According to r2SCAN, As3Rh4Sr2Ti (P-4m2, tetragonal) has a mean imaginary dielectric constant ε₂ due to interband transitions at wavelengths of 800 to 2500 nm of 24.
According to r2SCAN, Al5PtRh4 (P4/mmm, tetragonal) has a V/N of 13.4 Å3/atom.
According to r2SCAN+rVV10, R-3c LaCuO3(01-12) on R-3 CaSnO3(10-14) has a minimum interfacial distance of 2.10 Å and an interface dipole Δ of -2.17 eV.
At the r2SCAN level, calcite-type zinc carbonate shows a V/N of 9.3 Å3/atom. In the lab, it shows a volume of 9.39 Å³/atom (diffraction).
According to r2SCAN+U+rVV10, Br8Na3NiTl3 (R-3m, rhombohedral) has a theoretical minimum vertical gap between the valence and conduction bands of 2.22 eV and a theoretical energy gap including spin-orbit interaction of 2.06 eV.
According to r2SCAN, CoGaIrY2 (Imm2, orthorhombic) has a density of electronic states at ε_F of 0.54 per eV per atom.
According to r2SCAN, AuLaPd4 (Cmmm, orthorhombic) has an interband contribution to ε_2 at 0.5 eV of 20, an interband contribution to ε_2 at 0.75 eV of 22, an interband contribution to ε_2 at 1 eV of 29, an interband contribution to ε_2 at 1.25 eV of 30, an interband contribution to ε_2 at 1.5 eV of 31 and an interband contribution to ε_2 at 2 eV of 25.
According to r2SCAN+rVV10, Ba2MgP2 (Ibam, orthorhombic) has an elastic tensor component C44 of 15.5 GPa, an elastic tensor component C55 of 21.1 GPa and an elastic tensor component C66 of 18.9 GPa.
According to r2SCAN + spin-orbit coupling, holes in open-framework silicon (Si24) (remark: The undoped crystal's own electrons and holes change the coefficient by 10 μV/K or more up to 10¹⁹ per cm³ at 900 K, and the second set's often at heavier doping and lower temperature too. Those values hang on the gap, and on giving electrons and holes the same relaxation time. r2SCAN usually makes a gap too narrow. HSE06 gives these bands a gap of 1.03 eV) has a thermopower S with 1e+18 carriers/cm³ at 600 K of 481 μV/K, a thermopower S with 1e+19 carriers/cm³ at 600 K of 292 μV/K and a thermopower S with 1e+20 carriers/cm³ at 600 K of 118 μV/K.
At the PBEsol level, Mg2CuInS4 (I-42m) shows a minimum optical phonon frequency ω_min at the Γ point (imaginary modes negative) of 80.54 cm^-1.
According to PBEsol, AgInMgTe3 (Cm, monoclinic) (remark: doubtful) has a hole conductivity effective mass (directional harmonic mean) of 0.168 m_0.
According to r2SCAN+rVV10 with HSE06 band edges, the point defect O_F in VOF3 (vanadium oxytrifluoride) (P21/c, monoclinic) (Wyck. 4e, frac. coords [0.15, 0.64, 0.05]) has a (+/2+) charge transition level above the VBM of 1.41 eV, a (+/2+) charge transition level below the CBM of 3.99 eV, a (0/+) charge transition level above the VBM of 2.17 eV, a donor ionization energy (0/+) of 3.23 eV, an acceptor ionization energy (-/0) of 3.15 eV and a (-/0) charge transition level below the CBM of 2.25 eV.